DFT results

With DFT-r2SCAN, we obtain for cubic FeGe a max. atomic moment of 2.26 Bohr magnetons, a spontaneous magnetization of 0.00 T, a modulus of the electron spin polarization P(E$_{F}$) of 0.00 % and an energy change from FM to the most stable non-FM ordering of -16 meV per magnetic atom. Experiment gives it an ordered moment of 1 μB (for Fe) and a saturation moment per atom of 0.5 μB (B20, bulk, field-saturated helimagnet).
With DFT-r2SCAN, we obtain for Sr$_{2}$IrCu$_{3}$Ga$_{4}$ intermetallic (P$\bar{4}$m2, tetragonal) an unscreened free-carrier plasma energy ħω_p of 4.66 eV, a minimum Drude plasma frequency over polarization directions of 3.04 eV, a lowest plasmon energy of 13.10 eV, a −ε′/ε″ (633 nm) of 0.97, a total solar absorptance of an opaque surface of 31 % and a daylight transmission at 10 nm thickness of 35 %.
With r2SCAN shifted to the HSE06 gap, we obtain for Cs3KRu2O8 (P-3m1) an ordinary-ray index of refraction at a wavelength of 589 nm of 1.90 and a refractive index n$_{c}$ at 589 nm of 1.95.
With r2SCAN+rVV10, we obtain for ordered BiSbTe$_{1.5}$Se$_{1.5}$ (R3m, rhombohedral) a stiffness matrix element C$_{11}$ of 81.7 GPa, a stiffness matrix element C$_{12}$ of 21.2 GPa, a stiffness matrix element C$_{13}$ of 18.6 GPa, a stiffness matrix element C$_{33}$ of 34.3 GPa, a stiffness matrix element C$_{44}$ of 17.8 GPa and a stiffness matrix element C$_{14}$ of 9.2 GPa.
Calculations on Al2 Fe1 Ir2 Mn1 Ti2 (P$\bar{4}$m2, tetragonal) with DFT-PBEsol yield an E$_{form}$ of -0.8 eV atom⁻¹.
Calculations on cubic CaTiO$_{3}$ (Pm$\bar{3}$m, cubic) with DFT-r2SCAN yield an orientationally averaged clamped-ion permittivity of 5.58. Measurements on CaTiO3 (Pnma) find an electronic permittivity of 5.7 (single crystal, infrared reflectivity fit).
With r2SCAN+rVV10, we obtain for As1 Bi1 Ca4 N1 (I4mm, tetragonal) an interband ε$_{2}$ at 0.5 eV of 21, an interband ε$_{2}$ at 0.75 eV of 12, an interband ε$_{2}$ at 1 eV of 8.0, an interband ε$_{2}$ at 1.25 eV of 6.0, an interband ε$_{2}$ at 1.5 eV of 3.7 and an interband ε$_{2}$ at 2 eV of 0.27.
Calculations on Cr1 Cu1 H12 N4 O4 (C2/c, monoclinic) with r2SCAN+rVV10 yield an energy above the convex hull of 70 meV per atom, an E$_{coh}$ per atom of 3.77 eV atom⁻¹ and a D$_{calc}$ of 2.28 g/cm3.
Calculations on Sr5CaBr12 (C2/m) with r2SCAN+rVV10 yield an energy above the convex hull of 53 meV per atom, an E$_{coh}$ per atom of 4.00 eV atom⁻¹ and a D$_{calc}$ of 3.72 g/cm3.
Calculations on an O monovacancy (V$_\text{O}$) in tetragonal LaNbO$_{4}$ with DFT-HSE06 yield a (2+/+) defect level above the top of the valence band of 3.65 eV, a (2+/+) defect level below the bottom of the conduction band of 2.13 eV, a (+/0) defect level above the top of the valence band of 3.99 eV, a (+/0) defect level below the bottom of the conduction band of 1.79 eV, a (0/-) defect level above the top of the valence band of 5.09 eV and a (0/-) defect level below the bottom of the conduction band of 0.68 eV.
With DFT-r2SCAN, we obtain for ordered NiGe$_{0.25}$Si$_{0.75}$ (Pm, monoclinic) a net spin moment of 0.0 Bohr magnetons per atom.
With optPBE-vdW, we obtain for Ru2CoSi (F-43m) a lowest optical phonon frequency at Γ (imaginary shown as negative) of 169.5 cm^-1.
With DFT-r2SCAN, we obtain for Sc2CBi (P63/mmc) an E$_{form}$ of -0.8 eV atom⁻¹.
With DFT-PBEsol, we obtain for C2 Se1 Sn1 Ta4 (P$\bar{6}$m2, hexagonal) (+3% uniaxial strain along [1-100]) a cell volume per atom of 15 Å³/atom.
Calculations on ZrAgGa intermetallic (C2/m, monoclinic) with DFT-PBEsol yield an E$_{form}$ of -0.4 eV atom⁻¹.
With r2SCAN+rVV10, we obtain for rubidium manganese zirconium sulfide (Rb$_{2}$MnZr$_{3}$S$_{8}$) (R3m, rhombohedral) a principal EFG component V$_{zz}$ at the Mn site of 0.73 ×10²¹ V/m², an EFG asymmetry parameter η at the Mn site of 0.02, a magnitude of C$_{Q}$(Mn) of 5.86 MHz, a frequency of the uppermost Mn NQR line of 1.76 MHz, a principal EFG component V$_{zz}$ at the Zr site of 2.42 ×10²¹ V/m² and an EFG asymmetry parameter η at the Zr site of 0.02.